Simulation summary

Compound & Symmetry & Method & Calculated spin-orbit-corrected direct band-gap energy [eV] & expt. \\
\hline
Al$_{2}$Ag$_{2}$Te$_{3}$S & C2, #5 & r2SCAN+rVV10 & 1.61 & - \\
orthorhombic bismuth titanate & Aea2, #41 & r2SCAN meta-GGA & 2.80 & - \\
HgCs$_{2}$O$_{2}$ & I4/mmm, #139 & r2SCAN+rVV10 & 2.54 & - \\
SnBi$_{2}$SrS$_{6}$ & R3, #146 & r2SCAN+rVV10 & 1.19 & - \\
GaGeI$_{3}$ & Cmcm, #63 & r2SCAN+rVV10 & 1.76 & - \\
Pb$_{3}$RaF$_{8}$ & I4/mmm, #139 & r2SCAN meta-GGA & 4.61 & - \\
MgTa2O6 & P42/mnm & r2SCAN meta-GGA & 3.44 & optical gap = 4.28 eV (at an unstated temperature, from the absorption edge in transmission, on a single crystal) \\
Cd$_{3}$CaI$_{8}$ & R-3m, #166 & r2SCAN+rVV10 & 2.28 & - \\
GaCuIBr$_{3}$ & P1, #1 & r2SCAN+rVV10 & 2.06 & - \\
SnSr$_{2}$S$_{5}$ & P2$_{1}$2$_{1}$2, #18 & r2SCAN meta-GGA & 1.36 & - \\
K$_{2}$PbInBr$_{5}$ & Cmc2$_{1}$ & r2SCAN+rVV10 & 2.15 & - \\
Be$_{2}$TlRb$_{3}$F$_{8}$ & P-3m1, #164 & r2SCAN meta-GGA & 5.23 & - \\
GaBiCaO$_{5}$ & C2/c, #15 & r2SCAN meta-GGA & 1.77 & - \\
lead bromochloride & R-3m, #166 & r2SCAN+rVV10 & 2.55 & - \\
Ca$_{4}$Sb$_{2}$Te & I-42d, #122 & r2SCAN+rVV10 & 1.53 & - \\
TaRbOBr$_{4}$ & C2, #5 & r2SCAN+rVV10 & 2.41 & - \\
CuInTeS & I212121 & r2SCAN+rVV10 & 0.12 & - \\
HgPdS2 & C2/c & r2SCAN+rVV10 & 1.51 & - \\
thallium tetrachlorozincate & P2$_{1}$/m, #11 & r2SCAN+rVV10 & 3.72 & - \\
HgKRbBr$_{4}$ & P2$_{1}$/m, #11 & r2SCAN+rVV10 & 2.63 & - \\
SrRa$_{4}$H$_{10}$ & R-3m, #166 & r2SCAN meta-GGA & 2.20 & - \\
CaRbI$_{3}$ & Cmcm, #63 & r2SCAN+rVV10 & 3.83 & - \\
Sc$_{2}$Ba$_{3}$Sb$_{4}$ & C2/m, #12 & r2SCAN+rVV10 & 0.38 & - \\
Cd2SnSiAs4 & I-4 & r2SCAN+rVV10 & 0.51 & - \\